Simulation summary

formula  symmetry  system  functional  remark  result  observed
Ba6PtS5  C2/m, no. 12  -  r²SCAN+rVV10  without LO-TO splitting  highest-frequency Γ mode without LO–TO splitting 218 cm^-1  -
alpha-Ga2O3  -  +4.5% [1-100] uniaxial strain  PET-OMat-S (machine-learned potential)  -  atomic volume 10.3 A^3/atom  unstrained Ga2O3 (C2/m): volume = 10.44 Å³/atom (273 K, diffraction)
beta-Sn  I41/amd, no. 141  -  PBEsol with spin–orbit coupling  -  intrinsic resistivity at 300 K 10.0 micro-ohm cm  resistivity = 11.5 μΩ cm (β (white tin), tetragonal, 293 K)
L12 Ni3Ge  Pm-3m, no. 221  -  r²SCAN, Reuss's bound at 300 K  -  bulk modulus (Reuss bound) at 300 K calculated with r²SCAN 203.2 GPa  -
LuAuAl  P-62m, no. 189  -  DFT-PBEsol  -  magnetization M 0.00 μB per atom  -
cubic HfP2O7  Pa-3, no. 205  -  DFT-r2SCAN  -  electric field gradient Vzz at Hf 0.80 ×10²¹ V/m²; asymmetry parameter of the electric field gradient at Hf 0.00; unsigned quadrupole coupling constant (QCC) of Hf 65.1 MHz; highest Hf NQR frequency 14.0 MHz; electric field gradient Vzz at P 5.47 ×10²¹ V/m²; asymmetry parameter of the electric field gradient at P 0.00  -
Ba4CaBi2O2  P4/mmm, no. 123  -  HISS+SOC  -  ΘD (elastic) 197.0 K  -
ScPtP  Pnma  holes  r²SCAN with spin–orbit coupling  The undoped crystal's own electrons and holes change the coefficient by 10 μV/K or more up to 10²⁰ per cm³ at 300 K, up to 10²¹ at 600 K and up to 10²¹ at 900 K, and the second set's often at heavier doping and lower temperature too. Those values, of which some even have their sign reversed, hang on the overlap, and on giving electrons and holes the same relaxation time. r2SCAN can close a real gap. HSE06 gives these bands no gap  largest ratio of power factor to scattering time at 300 K 2.8 ×10¹⁰ W/(m K² s); largest ratio of power factor to scattering time at 600 K 9.8 ×10¹⁰ W/(m K² s); largest ratio of power factor to scattering time at 900 K 14 ×10¹⁰ W/(m K² s)  -